Simulation summary

formula, space group, case, theory, result, experiment
perovskite KMgF3, Pm-3m, under 6 GPa, PBEsol, "lowest optical-branch frequency at the BZ center (negative for an imaginary mode) 175.2 1/cm; direction-averaged lattice contribution to the thermal conductivity at 300 K 8.784 W/(m·K); κl,avg (300 K, no isotope scattering) 8.899 W/(m·K)", KMgF3 (Pm-3m) at ambient pressure: thermal conductivity = 10 W/(m K) (295 K)
CsAg2GaF6, R3, -, r2SCAN+rVV10, density 5.68 g/cc; E_hull (compound itself excluded from the hull) 49 meV/atom; cohesive energy Ec 3.82 eV per atom, -